DFT results

Formula  Symmetry  Method  Result  lab value
AuSb2  Pa-3  PET-OMAD-S (machine-learned potential)  lowest zone-center optical phonon frequency (negative if imaginary) 45.46 cm^-1; average linear thermal expansion coefficient at 300 K 10.35 10⁻⁶/K; Grüneisen constant γ at 300 K 1.553; Cp at 300 K 74.01 J/(mol K); entropy S at T = 298.15 K 134.19 J/(mol K)  heat capacity 18.5 cal/(mol K) (298 K), standard entropy 119.3 J/(mol K) (298 K)
AlB2-type B2Nb  P6/mmm  DFT (PBEsol)  lowest zone-center optical phonon frequency (negative if imaginary) 433.4 cm^-1; average linear thermal expansion coefficient at 300 K 5.589 10⁻⁶/K; linear thermal expansion coefficient perpendicular to the c axis at 300 K 3.205 10⁻⁶/K; linear thermal expansion coefficient parallel to the c axis at 300 K 10.36 10⁻⁶/K; Grüneisen constant γ at 300 K 1.697; Cp at 300 K 49.53 J/(mol K)  linear thermal expansion coefficient 8.2 10⁻⁶/K, linear thermal expansion coefficient 5.51 10⁻⁶/K (polycrystal, in the basal plane, 298 to 1023 K, high-temperature X-ray diffraction), linear thermal expansion coefficient 9.21 10⁻⁶/K (polycrystal, along c, 298 to 1023 K, high-temperature X-ray diffraction), heat capacity 48 J/(mol K) (hexagonal)
NaZnP  P4/nmm  DFT (PBEsol)  lowest zone-center optical phonon frequency (negative if imaginary) 113.7 cm^-1; average linear thermal expansion coefficient at 300 K 20.68 10⁻⁶/K; linear thermal expansion coefficient perpendicular to the c axis at 300 K 20.13 10⁻⁶/K; linear thermal expansion coefficient parallel to the c axis at 300 K 21.77 10⁻⁶/K; Grüneisen constant γ at 300 K 1.424; Cp at 300 K 71.85 J/(mol K)  -
AlGeLi  F-43m  PET-OMAD-S (machine-learned potential)  lowest zone-center optical phonon frequency (negative if imaginary) 288.6 cm^-1; average linear thermal expansion coefficient at 300 K 13.22 10⁻⁶/K; Grüneisen constant γ at 300 K 1.126; Cp at 300 K 66.90 J/(mol K); entropy S at T = 298.15 K 75.39 J/(mol K)  -